First-principles data

According to r2SCAN+rVV10, triclinic C19H16F4O (P-1, triclinic) has a volume per atom of 9.5 Å³ per atom.

At the r2SCAN meta-GGA level, cubic Cs2NaGdI6 (Fm-3m, cubic) (remark: the magnetic order is undecided) shows a total magnetic moment per atom of 0.70 μB per atom.

According to r2SCAN meta-GGA, MoCr2PtN (P4/mmm) has a largest sphere-integrated spin magnetic moment of 2.19 μB, a mean spin splitting ⟨ΔE_s⟩ of the filled bands (topmost 1 eV) of 0.205 eV, a mean spin splitting ⟨ΔE_s⟩ of the empty bands (lowest 1 eV) of 0.23 eV, a maximal spin polarization P of the charge current of 10 % and an energy of the most stable non-altermagnetic spin configuration with respect to the most stable altermagnetic one of 46 meV per magnetic atom.

According to r2SCAN meta-GGA, PtS (P42/mmc) (-4.5% biaxial strain in the (100) plane) has a ΔE vs. the undeformed cell of 83.31 meV per atom and an average in-plane stress (tensile positive) of -16.75 GPa.

At the r2SCAN+rVV10 level, tetragonal CuGaSnS4 (I-4, tetragonal) shows a total magnetic moment per atom of 0.00 μB per atom.

At the r2SCAN meta-GGA level, hexagonal ZrIrIn (P-62m, hexagonal) shows a free-carrier plasma frequency of 1.87 eV, an RMS Fermi velocity of 2.98 ×10⁵ m/s, an electrical resistivity times electron MFP of 45.6 ×10⁻¹⁶ Ω m², a minimum plasma frequency of 1.80 eV, a maximum plasma frequency of 1.99 eV and a resistivity–mean free path product along the best axis of 42.1 ×10⁻¹⁶ Ω m².

At the r2SCAN+rVV10 level, C10H10N4 (P-1) shows a splitting of the top two valence bands of 0.10 eV.

At the r2SCAN+rVV10 level, rhombohedral GaS (R-3m, rhombohedral) shows a volume per atom of 21.6 Å³ per atom. As measured, GaS (P63/mmc) has a volume of 21.57 Å³/atom (diffraction).

At the r2SCAN meta-GGA level, tetragonal La3Ag2Ga (P4/mmm, tetragonal) shows a density of states at the Fermi level of 0.80 per eV per atom.

According to r2SCAN meta-GGA, orthorhombic Li2Al2Si3O10·2H2O (Fdd2, orthorhombic) has an average electron effective mass of 0.54 m_0.

According to DFT-LDA, L12 TiIr3 (Pm-3m) has a density of states N(E) averaged over approximately E_F ± 0.4 eV of 0.695 states/eV per atom.

According to r2SCAN+rVV10 with HSE06 band edges, an As_Te center in trigonal InSiTe3 (P-31m, trigonal) (in the growth that favours it most) has a formation energy with the Fermi level at midgap of 0.79 eV.